Calculated properties

According to r2SCAN meta-GGA, triclinic Ag2Zn3O4 in No. 1 has a net magnetization of 0.00 μB/atom.
At the r2SCAN meta-GGA level, Ba2Rh12Si7 in P-6 shows a spectral reflectance R(λ) at 450 nm of 51 %, a spectral reflectance R(λ) at 550 nm of 54 %, a spectral reflectance R(λ) at 633 nm of 56 % and a spectral reflectance R(λ) at 650 nm of 56 %.
According to r2SCAN meta-GGA, orthorhombic Ta2Pd8Ga in No. 71 has a DOS at E_F with SOC of 0.32 per eV per atom.
According to r2SCAN+rVV10 shifted to the HSE06 gap, Cs3PbIn3Br8 in R-3m has an index of refraction at 589 nm for light polarized perpendicular to the c-axis of 1.99 and a n_c(589 nm) of 1.97.
According to r2SCAN meta-GGA, rhombohedral MgHfO3 in No. 148 (at 600 K) has a median mean free path of heat-carrying phonons of 34 nm, a median phonon group velocity (heat-carrying modes) of 3.1 km s⁻¹ and a median τ of heat-carrying phonons of 8.7 ps.
At the HSE06 hybrid DFT level, monoclinic RbMgMnCl5 in No. 15 shows a calculated minimum direct band gap of 5.72 eV.
According to r2SCAN meta-GGA, tetragonal ZrMn4As2 in No. 136 has a net magnetization of 0.00 μB/atom.
As measured, unstrained RbBr (Fm-3m) has a band gap of 7.5 eV (at an uncertain temperature). According to DFT (PBEsol), rhombohedral RbBr in No. 160 (on the lattice of RbCl) has a calculated electronic band gap of 4.40 eV.
According to HSE06 hybrid DFT, interstitial Cu in amorphous Si4O5N2 (mean over sites) (remark: this method missed its lab check in oxides; a learned potential made the glass; HSE06 spreads holes too much in silica; only 3 of 6 sites gave a value; often inside a band) has an ε_vert(+1→+2) − E_VBM of -1.31 eV and a vertical charge transition level below the CBM, charge +1 to +2 of 6.59 eV.
According to r2SCAN meta-GGA, trigonal SrTaSbO6 in No. 163 has a convex hull distance ΔE_hull of 54 meV atom⁻¹, a cohesive energy per atom of 5.89 eV atom⁻¹, a volumetric mass density of 6.18 g/cm3 and an E_form (SOC) of -2.629 eV atom⁻¹.
At the r2SCAN meta-GGA level, tetragonal MgCu3 in No. 139 shows a worst-axis ρ_0λ of 7.80 ×10⁻¹⁶ Ω m².
At the r2SCAN meta-GGA level, orthorhombic AgScSe2 in No. 19 shows a silver 4d occupation number per atom of 9.8, an occupied Ag 4d band center relative to the valence band maximum of -3.76 eV, a scandium 3d occupation number per atom of 1.6, a selenium 4p occupation number per atom of 4.8 and an occupied Se 4p band center relative to the valence band maximum of -2.98 eV.
According to r2SCAN+rVV10, CrSeBr in P3m1 has a calculated minimum direct band gap of 1.64 eV.
According to r2SCAN meta-GGA, the Zr–Li complex (Zr(Si)–Li(i)) in quartz (SiO2) in No. 154 (remark: the host may rearrange around Zr_Si–Li_i(-1)) has a trap level E_t − E_v (0/-) of 5.41 eV.
At the r2SCAN+rVV10 with HSE06 band edges level, the Rh(111)–Li-terminated LiAlO2(101) (γ-LiAlO2 structure) interface shows an E_c − E_F at the interface of 3.12 eV.
According to r2SCAN meta-GGA, Ti2Si5C7 in R3m (-0.75% biaxial strain in the (0001) plane) has an atomic volume of 11.0 Å3/atom.